Comparing methods with experiment: formation energy

Co2SiO4 (Pnma)
- calculated, PBEsol: -1.526 eV/atom
- calculated, PBE0: -2.135 eV/atom
- calculated, PBE: -1.501 eV/atom
- calculated, HSE06: -2.123 eV/atom
- calculated, BEEF-vdW: -1.569 eV/atom
- measured: -1411 kJ/mol, or -2.089 eV/atom (formation enthalpy, orthorhombic)

GaCl3 (C2/m)
- calculated, r2SCAN: -1.308 eV/atom
- calculated, PBEsol: -1.151 eV/atom
- calculated, PBE: -1.155 eV/atom
- calculated, LDA: -1.257 eV/atom
- calculated, PBE0: -1.247 eV/atom
- measured: -525 kJ/mol, or -1.36 eV/atom (formation enthalpy, 298 K, thermochemical tables)

ilmenite NiTiO3
- calculated, PBE0: -2.546 eV/atom
- calculated, PBEsol: -2.139 eV/atom
- calculated, HSE06: -2.527 eV/atom
- calculated, MS2: -2.367 eV/atom
- calculated, LDA: -2.349 eV/atom
- measured: -287.35 kcal/mol, or -2.4921 eV/atom (formation enthalpy, 298 K)

LuRhO3 perovskite
- calculated, r²SCAN+rVV10: -2.473 eV/atom
- calculated, r2SCAN: -2.409 eV/atom
- calculated, HSE06: -2.321 eV/atom
- measured: -1180 kJ/mol, or -2.45 eV per atom (formation enthalpy, at 298 K, by a solid-electrolyte electrochemical cell)

Li5Sn2 (R-3m)
- calculated, PBE: -0.406 eV/atom
- calculated, r²SCAN+rVV10: -0.441 eV/atom
- calculated, LDA: -0.464 eV/atom
- calculated, PBEsol: -0.434 eV/atom
- calculated, r2SCAN: -0.436 eV/atom
- measured: -282 kJ/mol, or -0.417 eV/atom (formation enthalpy, δ)

Cr5O12 (Pbcn)
- calculated, HSE06: -1.631 eV/atom
- calculated, r²SCAN+U: -1.825 eV/atom
- measured: -2935.1 kJ/mol, or -1.7894 eV/atom (formation enthalpy, 298 K)
- measured: -2888.9 kJ/mol, or -1.7613 eV/atom (formation enthalpy, 298 K)

1T'-MoTe2
- calculated, vdW-DF3-opt2: -0.242 eV/atom
- calculated, rVV10: -0.172 eV/atom
- calculated, HSE06+D3(BJ): -0.315 eV/atom
- calculated, rev-vdW-DF2: -0.242 eV/atom
- calculated, r²SCAN+D3(BJ): -0.288 eV/atom
- measured: -84 kJ/mol, or -0.2902 eV/atom (formation enthalpy, powder, 298.15 K, quoted from O'Hare and Hope)

β-UO3
- calculated, PBE: -2.972 eV/atom
- calculated, PBEsol: -2.96 eV/atom
- calculated, r2SCAN: -3.186 eV/atom
- calculated, PBE+D3: -2.921 eV/atom
- calculated, PBE0: -3.25 eV/atom
- measured: -1220 kJ/mol, or -3.161 eV/atom (formation enthalpy, β)
- measured: -292.6 kcal/mol, or -3.172 eV/atom (formation enthalpy, β, 298 K, solution calorimetry)

As2Se3 (P21/c)
- calculated, PBE+D3: -0.101 eV/atom
- calculated, PET-OMat-S+D3(BJ) (machine-learned potential): -0.086 eV/atom
- calculated, SevenNet-l3i5+D3(BJ) (machine-learned potential): -0.1 eV/atom
- calculated, HSE06+D3: -0.12 eV/atom
- calculated, SevenNet-0+D3(BJ) (machine-learned potential): -0.128 eV/atom
- measured: -102.5 kJ/mol, or -0.2125 eV/atom (formation enthalpy, monoclinic, 298.15 K)
- measured: -85.9 kJ/mol, or -0.178 eV per atom (formation enthalpy, at 298 K, by fluorine combustion calorimetry)

beta-NaAlO2
- calculated, r2SCAN: -2.814 eV/atom
- calculated, r²SCANh: -2.833 eV/atom
- calculated, HSE06: -2.673 eV/atom
- calculated, PBE: -2.563 eV/atom
- calculated, PBEsol: -2.595 eV/atom
- measured: -1133 kJ/mol, or -2.936 eV/atom (formation enthalpy, 298 K)
- measured: -1137.3 kJ/mol, or -2.9468 eV/atom (formation enthalpy, 298 K)
- measured: -273 kcal/mol, or -2.96 eV/atom (formation enthalpy, 298 K)

NaCl-type NdSe
- calculated, PBE: -1.834 eV/atom
- calculated, r²SCAN+rVV10: -2.138 eV/atom
- measured: -86 kcal/mol, or -1.86 eV/atom (formation enthalpy, 298 K)
- measured: -409.9 kJ/mol, or -2.124 eV/atom (formation enthalpy, single crystal, 298.15 K, derived from atomisation enthalpy, Knudsen effusion mass spectrometry)

Na2CrO4 (Cmcm)
- calculated, PBEsol: -1.984 eV/atom
- calculated, r²SCAN+rVV10: -2.086 eV/atom
- calculated, r2SCAN: -2.063 eV/atom
- calculated, r²SCAN+U: -2 eV/atom
- measured: -1342 kJ/mol, or -1.987 eV/atom (formation enthalpy, 298 K, Barin's thermochemical tables)
- measured: -1342.2 kJ/mol, or -1.9873 eV/atom (formation enthalpy, 298 K)

rutile MoO2 (P42/mnm)
- calculated, r2SCAN: -2.042 eV/atom
- calculated, LDA: -2.345 eV/atom
- calculated, PBEsol: -1.838 eV/atom
- calculated, PBE: -1.779 eV/atom
- calculated, HSE06: -1.855 eV/atom
- measured: -130 kcal/mol, or -1.879 eV/atom (formation enthalpy, tetragonal, TiO2 type, 298 K)

ReCl3 (R-3m)
- calculated, LDA: -0.912 eV/atom
- calculated, vdW-DF3-opt2: -0.853 eV/atom
- calculated, r²SCAN+D4: -0.911 eV/atom
- calculated, r2SCAN: -0.883 eV/atom
- calculated, optB88-vdW: -0.898 eV/atom
- measured: -264 kJ/mol, or -0.684 eV/atom (formation enthalpy, 298 K)

SrBr2·6H2O (P321)
- calculated, r²SCAN+rVV10: -1.285 eV/atom
- measured: -2528 kJ/mol for SrBr2(H2O)6, or -1.248 eV/atom (formation enthalpy, 298.15 K)
- measured: -2531.3 kJ/mol for SrBr2(H2O)6, or -1.2493 eV/atom (formation enthalpy, 298 K)
- measured: -2527 kJ/mol for SrBr2(H2O)6, or -1.247 eV/atom (formation enthalpy, single crystal)

orthorhombic DyAlO3
- calculated, r²SCAN+rVV10: -3.744 eV/atom
- calculated, r2SCAN: -3.67 eV/atom
- calculated, PBE0: -3.503 eV/atom
- calculated, PBE: -3.304 eV/atom
- calculated, HSE06: -3.479 eV/atom
- measured: -1794.6 kJ/mol, or -3.72 eV/atom (formation enthalpy, perovskite, 298 K)